Computed values

crystal & space group & case & method & remark & result & measured \\
\hline
(100)-oriented tetragonal strontium cobalt tungstate surface & - & 11.0 Å thick layer & r²SCAN & not the ground state & largest single-site spin moment (m_max) 2.547 μB & - \\
Mn5O8 & #12 & - & r²SCAN+U shifted to the HSE06 gap & - & theoretical absorption onset energy minus bandgap 0.76 eV; energy at which direct absorption first reaches 10 per micrometre 3.57 eV; direct optical absorption coefficient α at λ = 589 nm 0.00 per μm; ideal solar cell efficiency for a 0.5 μm thick absorber with direct absorption only 2.7 % & - \\
SrSbO2Cl & #63 & T/K = 300 & r²SCAN & - & upper cut-off frequency enclosing 50% of the integrated spectral thermal conductivity κ(ω) 67 1/cm; upper cut-off frequency enclosing 90% of the integrated spectral thermal conductivity κ(ω) 367 1/cm & - \\
In3GaAlSb5 & R3m & - & GGA-PBEsol & - & density of states within about 0.2 eV of the Fermi energy 0.038 states/eV per atom; G_VRH 23.16 GPa; polycrystalline Young's modulus (Hill) 59.53 GPa; single-crystal elastic constant C11 80.09 GPa; single-crystal elastic constant C12 31.01 GPa; single-crystal elastic constant C13 26.06 GPa & - \\
calcium hafnate (CaHfO3) & #148 & T/K = 300 & r²SCAN & - & frequency ω at which the normalized cumulative κL of 100 nm grains reaches 50% 78 1/cm; frequency ω at which the normalized cumulative κL of 100 nm grains reaches 90% 225 1/cm & - \\
PdCr2V3 & #123 & - & r²SCAN & - & Curie point Tc 1370 K; mean-field transition temperature TMF 2120 K; TCW -3690 K; width of the magnon spectrum 772 meV & - \\
TlMg2Li & #225 & electron carriers & r²SCAN with spin–orbit coupling & The undoped crystal's own electrons and holes change the coefficient by 10 μV/K or more up to 10²¹ per cm³ at 300 K, up to 10²¹ at 600 K and up to 10²¹ at 900 K, and the second set's often at heavier doping and lower temperature too. Those values hang on the overlap, and on giving electrons and holes the same relaxation time. r2SCAN can close a real gap. HSE06 gives these bands no gap & absolute Seebeck coefficient S(T = 300 K) at doping level N = 1e+18 cm⁻³ -5 μV K⁻¹; absolute Seebeck coefficient S(T = 300 K) at doping level N = 1e+19 cm⁻³ -5 μV K⁻¹; absolute Seebeck coefficient S(T = 300 K) at doping level N = 1e+20 cm⁻³ -5 μV K⁻¹; absolute Seebeck coefficient S(T = 300 K) at doping level N = 1e+21 cm⁻³ -8 μV K⁻¹ & - \\
perovskite lanthanum scandate & - & using the r²SCAN-relaxed structure & G₀W₀@r²SCAN & - & theoretical Eg 6.98 eV & band gap 6.0 eV (onset of optical conductivity) \\